compound, symmetry, method, result, observed
TbVO4, I41/a, r²SCAN, shear modulus 65 GPa; Young's modulus 173 GPa, -
NbPd₂Al₃, P4/mmm, r²SCAN, shear modulus 65.9 GPa; Young's modulus 175 GPa; Poisson ratio 0.32; density 7.13 g/cm³; hydrostatic bulk modulus 165 GPa; universal anisotropy index 1.5, -
La4PdPt2, C2/m, r²SCAN, shear modulus 16.0 GPa; Young's modulus 43.4 GPa; Poisson ratio 0.35; density 8.30 g/cm³; hydrostatic bulk modulus 48.6 GPa; universal anisotropy index 0.29, -
PdSnTe, P213, r²SCAN, shear modulus 34.2 GPa; Young's modulus 90.5 GPa; Poisson ratio 0.32; density 8.26 g/cm³; hydrostatic bulk modulus 86.0 GPa; universal anisotropy index 0.39, -
BaZn2Si2, I4/mmm, r²SCAN, shear modulus 50.0 GPa; Young's modulus 120 GPa; Poisson ratio 0.20; density 5.27 g/cm³; hydrostatic bulk modulus 67.7 GPa; universal anisotropy index 0.20, -
Hf₆NiSn₂, P-62m, r²SCAN, shear modulus 68.6 GPa; Young's modulus 175 GPa; Poisson ratio 0.27; density 12.2 g/cm³; hydrostatic bulk modulus 129 GPa; universal anisotropy index 0.67, -
RhGe, Pnma, r²SCAN, shear modulus 66 GPa; Young's modulus 175 GPa, -
FeCo₃Al₂, P-3m1, r²SCAN, shear modulus 118 GPa; Young's modulus 293 GPa, -
MgIn₂IrO₆, R3, r²SCAN, shear modulus 69.5 GPa; Young's modulus 183 GPa; Poisson ratio 0.32; density 7.76 g/cm³; hydrostatic bulk modulus 162 GPa; universal anisotropy index 0.26, -
Co₂₁Ga₂B₆, Fm-3m, r²SCAN, shear modulus 88.1 GPa; Young's modulus 235 GPa; Poisson ratio 0.34; density 8.53 g/cm³; hydrostatic bulk modulus 238 GPa; universal anisotropy index 0.40, -
ScHfCoRu, P4mm, r²SCAN, shear modulus 84.5 GPa; Young's modulus 213 GPa; Poisson ratio 0.26; density 9.83 g/cm³; hydrostatic bulk modulus 148 GPa; universal anisotropy index 0.25, -
Zr₃N₂S₂, R-3m, r2SCAN+D4, shear modulus 48 GPa; Young's modulus 118 GPa, -
YSe2S, Cmcm, r2SCAN+rVV10, shear modulus 33.9 GPa; Young's modulus 85.6 GPa; Poisson ratio 0.26; density 5.29 g/cm³; hydrostatic bulk modulus 51.8 GPa; universal anisotropy index 2.9, -
Co₂RhS₄, Imma, r²SCAN, shear modulus 57.4 GPa; Young's modulus 146 GPa; Poisson ratio 0.27; density 5.16 g/cm³; hydrostatic bulk modulus 106 GPa; universal anisotropy index 0.02, -
Ga₂SiSe, I-42d, r²SCAN, shear modulus 38 GPa; Young's modulus 95 GPa, -
LaIr2GaSi, P4/nmm, r²SCAN, shear modulus 51 GPa; Young's modulus 138 GPa, -
WRuB₄, P-6m2, r²SCAN, shear modulus 223 GPa; Young's modulus 541 GPa; Poisson ratio 0.21; density 9.89 g/cm³; hydrostatic bulk modulus 309 GPa; universal anisotropy index 0.48, -
Hf₂MoPd, Fm-3m, r²SCAN, shear modulus 77.0 GPa; Young's modulus 201 GPa; Poisson ratio 0.30; density 13 g/cm³; hydrostatic bulk modulus 171 GPa; universal anisotropy index 0.06, -
Fe8RuS8, Fm-3m, r²SCAN, shear modulus 44.2 GPa; Young's modulus 113 GPa; Poisson ratio 0.28; density 4.83 g/cm³; hydrostatic bulk modulus 86.2 GPa; universal anisotropy index 0.03, -
Zr2Mn3Ni, R-3m, r²SCAN, shear modulus 82.5 GPa; Young's modulus 198 GPa; Poisson ratio 0.20; density 7.03 g/cm³; hydrostatic bulk modulus 109 GPa; universal anisotropy index 0.09, -
Tm₆FeSb₂, P-62m, r2SCAN+rVV10, shear modulus 41.5 GPa; Young's modulus 104 GPa; Poisson ratio 0.25; density 9.55 g/cm³; hydrostatic bulk modulus 68.2 GPa; universal anisotropy index 0.36, -
CrCoSi, Pnma, r²SCAN, shear modulus 125 GPa; Young's modulus 301 GPa, -
SrLa4Zn5, P4/mmm, r²SCAN, shear modulus 25.7 GPa; Young's modulus 64.6 GPa; Poisson ratio 0.26; density 5.97 g/cm³; hydrostatic bulk modulus 44.0 GPa; universal anisotropy index 0.42, -
DyFeSi3, I4mm, r²SCAN, shear modulus 74 GPa; Young's modulus 186 GPa, -
NaRh₃Ga₂, P-3m1, r²SCAN, shear modulus 73 GPa; Young's modulus 189 GPa, -
CaPt₂Be₂, I4/mmm, DFT-LDA, shear modulus 67 GPa; Young's modulus 167 GPa, -
LuCu₆O₈, Fm-3m, r2SCAN+U, shear modulus 46 GPa; Young's modulus 124 GPa, -
Y₂CoRhB₂N₂, P-4m2, r²SCAN, shear modulus 108 GPa; Young's modulus 275 GPa; Poisson ratio 0.28; density 6.79 g/cm³; hydrostatic bulk modulus 205 GPa; universal anisotropy index 0.18, -
η′-Cu₆Sn₅, -, r²SCAN, shear modulus 44 GPa; Young's modulus 113 GPa, "shear modulus 32.68 GPa (293 K, from Young's modulus and Poisson's ratio measured in compression), Young's modulus 112.3 GPa (nanoindentation)"
Ti₅Cr, Cmmm, r²SCAN, shear modulus 39.9 GPa; Young's modulus 106 GPa; Poisson ratio 0.33; density 4.74 g/cm³; hydrostatic bulk modulus 105 GPa; universal anisotropy index 0.50, -
HfTi₃Bi₂As₂, P3m1, r²SCAN, shear modulus 61.0 GPa; Young's modulus 154 GPa; Poisson ratio 0.26; density 8.99 g/cm³; hydrostatic bulk modulus 106 GPa; universal anisotropy index 0.77, -
Y₄BiSb₂Se, P2/m, r2SCAN+rVV10, shear modulus 42.4 GPa; Young's modulus 105 GPa; Poisson ratio 0.24; density 6.45 g/cm³; hydrostatic bulk modulus 67.7 GPa; universal anisotropy index 1.0, -